{"compound": "CoSn₄", "space_group": "I4₁/acd", "method": "PBEsol", "cell volume per atom [A^3/atom]": 21.7}
{"compound": "CuAu-ordered CuAlSe₂", "space_group": "P4̄m2", "system": "under uniaxial strain of -0.8% in the [110] direction", "experiment": "unstrained CuAlSe2 (I-42d): volume 21.54 Å³/atom (diffraction)", "method": "LDA", "cell volume per atom [A^3/atom]": 20.1}
{"compound": "ZrMoZn₄", "space_group": "F4̄3m", "system": "(111)-plane biaxial strain: -0.5%", "method": "PBEsol", "cell volume per atom [A^3/atom]": 14.5}
{"compound": "Hf₂TiGe₂", "space_group": "P4/mbm", "method": "r2SCAN", "cell volume per atom [A^3/atom]": 18.0}